r2SCAN+rVV10 predicts that Mg3Al2Se6 (R3, No. 146) has an average volume per atom of 26.1 Å³ per atom. SOGGA11 gives Cu2CdSiS4 (Pmn21) an average volume per atom of 19.5 Å³ per atom. In experiments on it, the volume is 19.24 Å³/atom (diffraction). r²SCAN gives Zr13N15 (C2/m, No. 12) an average volume per atom of 13.0 Å³ per atom. r²SCAN gives La6Pt5Au (C2/m) an average volume per atom of 27.6 Å³ per atom.